First-principles data

a hybrid's calculation of manganese's light (HSE06 ΔSCF on r2SCAN+U's structure, scaled to measurement) predicts that olivine-type CaYGaO₄ (ion: Mn2+, site: Y) has an emission energy Eem of Mn²⁺ of 2.17 eV.
DFT-r2SCAN gives LuPtAl intermetallic (No. 62) a CIE 1976 lightness of 77, a CIELAB red-green coordinate a* of 4, a CIELAB yellow-blue coordinate b* of 2 and a CIELAB chroma of 5.